{"formula": "AlHfBi", "sg": "P4/nmm", "case": "lattice parameters set to MgHfBi values", "xc": "DFT-LDA", "calculated E_gap [eV]": 0.00}
{"formula": "α-cesium antimony chloride", "sg": "P321", "measured": "optical gap = 2.86 eV (single crystal, 295 K, UV-vis absorption edge)", "xc": "r2SCAN0", "calculated E_gap [eV]": 3.79}